Calculated properties

Crystal	Space group	measured	Method	V/N [Å³/atom]
KV$_2$O$_{13}$I$_3$	No. 46	volume 15.30 Å³/atom (293 K, diffraction)	PBE0	15.5